Simulation summary

GGA-PBEsol predicts that NaCl-type CsF (remark: without LO-TO splitting) has a highest phonon wavenumber at q = 0 (without LO–TO splitting) of 119 cm-1. Experimentally, CsF (Fm-3m) has a highest zone-centre phonon of 127 cm⁻¹ (film, far-infrared transmission).